DFT results

At the DFT (r2SCAN) level, F2 Fr1 Na1 [P4/nmm] shows an electron density-of-states effective mass of 0.39 m_e, an effective conduction band density of states (300 K) of 6.1e+18 per cm³, an energy separation to the next conduction band of 1.05 eV, a hole effective mass of 1.9 m_e, a mdh* of 7.1 m_e and an effective density of states in the valence band at 300 K of 4.7e+20 per cm³.
At the DFT (r2SCAN) level, a chemically disordered alloy of NixCo1−xSi2 (x = 0.762) [Fm-3m] shows a formation enthalpy of -0.40 eV per atom.
According to r2SCAN+rVV10, HoBiSe3 [Pnma] (remark: 4f moments left out) has a magnetic moment of 0.00 μ_B/atom.
According to DFT (r2SCAN), As3 Ca2 Ga1 Pt7 [I-4m2] has a free-carrier plasma frequency of 2.14 eV, a Fermi velocity vF (rms) of 3.06 ×10⁵ m/s, a product of electrical resistivity ρ and carrier mean free path λ of 36.8 ×10⁻¹⁶ Ω m², a minimum plasma frequency of 1.13 eV, a maximum plasma frequency of 2.50 eV and a resistivity–mean free path product along the best axis of 26.9 ×10⁻¹⁶ Ω m².
At the TASK level, NbS [P-6m2] shows a N(E) within ~0.4 eV of EF of 0.522 states/eV per atom.
According to DFT (LDA), a Si-for-Sn substitution (site 3 of 3) in Ru5 Sn7 [I4mm] (1 in 21) (remark: doubtful: it includes the strain energy of another functional's geometry) has a substitution energy E_sub of -0.17 eV.
At the DFT (r2SCAN) level, La2 O2 Sb1 [I4/mmm] (remark: metallic, and in good metals electrons carry most of the heat) shows a bulk/shear modulus ratio of 2.08, a longitudinal sound velocity of 4.21 km/s, a speed of sound (transverse waves) of 2.28 km/s, an average acoustic velocity of 2.55 km/s, a T_Debye of 266 K and an amorphous limit of the lattice thermal conductivity of 0.60 W m⁻¹ K⁻¹.
At the DFT (r2SCAN) level, Am1 O5 Te1 [P-1] shows a volume of 13.7 A^3/atom.
According to DFT (r2SCAN), Nb2 Pd4 Pt1 [C2/m] has a stiffness matrix element C11 of 333 GPa, a stiffness matrix element C12 of 184 GPa, a stiffness matrix element C13 of 145 GPa, a stiffness matrix element C22 of 299 GPa, a stiffness matrix element C23 of 212 GPa and a stiffness matrix element C33 of 284 GPa.
At the DFT (r2SCAN) level, F10 Rb1 Sm3 [Fm-3m] shows an electric field gradient Vzz at Rb of 0.00 ×10²¹ V/m².
At the DFT (r2SCAN) level, Au1 C1 V2 [R-3m] shows a stiffness matrix element C11 of 347 GPa, a stiffness matrix element C12 of 101 GPa, a stiffness matrix element C13 of 145 GPa, a stiffness matrix element C33 of 347 GPa, a stiffness matrix element C44 of 93.7 GPa and a stiffness matrix element C14 of 25.1 GPa.
At the DFT (r2SCAN) level, In3 Na4 S8 Sc1 [R-3m] shows an In quadrupolar coupling magnitude of 22.5 MHz and a position of the highest-frequency peak in the indium NQR spectrum of 3.69 MHz.
At the DFT (r2SCAN) level, O3 Te1 [Pnma] (at 600 K) shows an a-axis lattice thermal conductivity of a single 100 nm grain of 14 W m⁻¹ K⁻¹, a b-axis κph within one 100 nm crystallite of 13 W m⁻¹ K⁻¹ and a κL along c in a single 100 nm grain of 13 W m⁻¹ K⁻¹.
According to SevenNet-0 (machine-learned potential), Ge2 Ru3 Sc3 Si1 [P-62m] has an elastic constant C44 of 50.04 GPa, a Poisson's ratio (Voigt–Reuss–Hill average) of 0.384, a longitudinal sound velocity vl (polycrystalline) of 5.386 km/s, a shear sound speed (polycrystalline) of 2.341 km/s and a Debye temperature derived from elastic moduli of 312.1 K.
At the r2SCAN+U level, Mg2 Ni1 O3 [Immm] (at 300 K) shows a median mean free path Λ of thermal energy carriers of 160 nm, a median group velocity vg of the heat carriers of 5.1 km/s and a τ_median of heat-conducting phonons of 29 ps.
At the DFT (r2SCAN) level, Ca3PdAu2Sn3 [P-62m] shows an electronic DOS at the Fermi energy of 0.60 per eV per atom.
At the DFT (r2SCAN) level, Mo1 Nb1 Zr1 [I4mm] shows a L* of 82, a color coordinate a* of 0.00, a CIELAB b* of 2 and a C* value in CIELAB color space of 2.
According to r2SCAN+rVV10, As1 Br6 Fr2 Na1 [Fm-3m] has a theoretical smallest valence-to-conduction band separation at the same k-point of 2.94 eV, a theoretical band gap including spin-orbit coupling of 2.67 eV and a theoretical minimum vertical band gap in the presence of SOC of 2.87 eV.
According to r2SCAN+U and HSE06, Sr3ZrV2O9 [C2] has a stiffness matrix element C44 of 99.6 GPa, a stiffness matrix element C55 of 102 GPa, a stiffness matrix element C66 of 96.8 GPa, a stiffness matrix element C15 of -3.6 GPa, a stiffness matrix element C25 of 11.8 GPa and a stiffness matrix element C35 of 3.9 GPa.
At the DFT (r2SCAN) level, CuGeF4 [C2/c] (at 3 GPa) shows a maximum local spin moment of 0.761 Bohr magnetons.
At the DFT (r2SCAN) level, Ba4 O10 Ru3 [Cmce] shows an electron mass parallel to the a-axis of 9.5 m_e, an effective mass of electrons along the crystallographic b axis of 11 m_e and a conduction-band effective mass along c of 12 m_e.
As measured, CrB2 (P6/mmm) has an ordered moment of 0.5 μB (for Cr, in a cycloidal order, by neutron scattering, on a very thin sample). According to DFT (PBEsol), AlB2-type CrB2 (+3% biaxial strain in the (0001) plane, other dimensions held) has a N(E) within ~0.2 eV of EF of 0.976 states/eV per atom, an avg. Fermi velocity vF of 2.387 10⁵ m/s, a spin polarisation of the electronic states near the Fermi level of 60.83 %, a maximum local spin moment of 0.710 Bohr magnetons, a MAE (positive for easy axis) of 0.031 meV/atom and a magneto-crystalline anisotropy energy (MAE) per volume (positive values favour an easy axis) of 0.625 MJ/m³.
At the DFT (r2SCAN) level, La2 O14 S1 Te4 [P-1] shows an energy above the convex hull of 0.0 meV/atom, a cohesive energy (E_coh) of 4.76 eV per atom, a crystallographic density Dx of 5.26 g/cm^3 and a spin-orbit-corrected formation energy per atom of -1.904 eV per atom.
At the DFT (r2SCAN) level, Ag1 La1 O1 Te1 [P4/nmm] (at 300 K) shows an a-axis lattice thermal conductivity of a single 100 nm grain of 1.6 W m⁻¹ K⁻¹, a b-axis κph within one 100 nm crystallite of 1.6 W m⁻¹ K⁻¹ and a κL along c in a single 100 nm grain of 0.46 W m⁻¹ K⁻¹.
At the DFT (r2SCAN) level, B4 Lu1 O12 Sc3 [P-1] shows an electron density-of-states effective mass of 1.9 m_e, an effective conduction band density of states (300 K) of 6.8e+19 per cm³, an energy separation to the next conduction band of 0.07 eV, a hole effective mass of 2.3 m_e, a mdh* of 4.2 m_e and an effective density of states in the valence band at 300 K of 2.2e+20 per cm³.
According to DFT (r2SCAN), BiRuO4 [P21/c] has an energy offset ΔE to the next same-spin valence band of 0.00 eV.
At the r2SCAN + spin-orbit coupling level, conduction-band electrons in Cl4 Na1 Sc1 [Pbcn] (remark: The electrons are so heavy that they may hop rather than move in bands, which the calculation assumes) shows a maximum power factor divided by relaxation time at 300 K of 7.8 ×10¹⁰ W/(m K² s), a maximum power factor divided by relaxation time at 600 K of 6.7 ×10¹⁰ W/(m K² s) and a maximum power factor divided by relaxation time at 900 K of 5.7 ×10¹⁰ W/(m K² s).
According to DFT (r2SCAN), Th4Cm3O14 [C2/m] has an effective hole mass parallel to b of 0.83 m_e, a mh* at 17° from [10−1] of 15 m_e and a mh* at 2° from [101] of 24 m_e.
At the r2SCAN+rVV10 level, Rb2 Te3 [Pnma] shows a stiffness matrix element C44 of 9.5 GPa, a stiffness matrix element C55 of 15.3 GPa and a stiffness matrix element C66 of 8.8 GPa.
At the DFT (r2SCAN) level, Rh1 Ru1 Y2 [Fm-3m] shows an avg. Bader vol. (Y) of 14.4 Å3, an avg. Bader vol. (Ru) of 25.1 Å3 and an avg. Bader vol. (Rh) of 24.8 Å3.
According to DFT (r2SCAN), Bi1 Cl1 O3 Se1 [Pnma] has an avg. Bader vol. (Bi) of 18.6 Å3, an avg. Bader vol. (Se) of 17.1 Å3, an avg. Bader vol. (Cl) of 30.4 Å3 and an avg. Bader vol. (O) of 15.1 Å3.
According to DFT (r2SCAN), B6 Re2 Ti5 [Cmmm] has a modulus of rigidity of 162 GPa and an E of 402 GPa.